Calculated properties

[r2SCAN] ZrCu2As2 in P-3m1: 4d-projected local density of states at the Fermi level per eV per zirconium atom = 0.32, 3d-projected local density of states at the Fermi level per eV per copper atom = 0.044, 4s-projected local density of states at the Fermi level per eV per arsenic atom = 0.003, 4p-projected local density of states at the Fermi level per eV per arsenic atom = 0.083
[r2SCAN+D4] zero-dimensional perovskite tetracesium lead hexabromide in R-3c: volume = 43.0 Å3/atom; vs measured: volume 42.84 Å³/atom (diffraction)
[r2SCAN] Mn6GaAl in P4/mmm: largest sphere-integrated spin magnetic moment = 3.78 μ_B
[r2SCAN] SrZrN2 in R-3m: volume = 14.6 Å3/atom
[GAM] wurtzite GaN in P63mc, +2% biaxial strain in the (10-10) plane: lowest zone-center optical phonon frequency (negative if imaginary) = 133.9 1/cm, orientationally averaged electronic relative permittivity ε_r,∞ = 6.181, static refractive index n(0) averaged over directions = 2.486; vs measured: unstrained GaN (P63mc): electronic permittivity 5.35, refractive index 2.6 (at 400 nm)
[r2SCAN + spin-orbit coupling] PtSeS in P3m1: magnitude of the valence-band spin splitting = 31 meV, valence-band linear Rashba/Dresselhaus spin-splitting coefficient = 0.26 eV Å, spin-orbit-induced spin splitting in the conduction band = 130 meV
[r2SCAN shifted to the HSE06 gap] KTl(BH4)2 in R-3m: n(0) = 1.71, ion-clamped dielectric constant = 2.92, RI at 589 nm = 1.74, birefringence Δn at long wavelengths = 0.003, birefringence (λ = 589 nm) = 0.003, Abbe's number = 31
[SG4] La2RhGa(010) slab in P21/m, 7.8 Å film: electron work function = 2.78 eV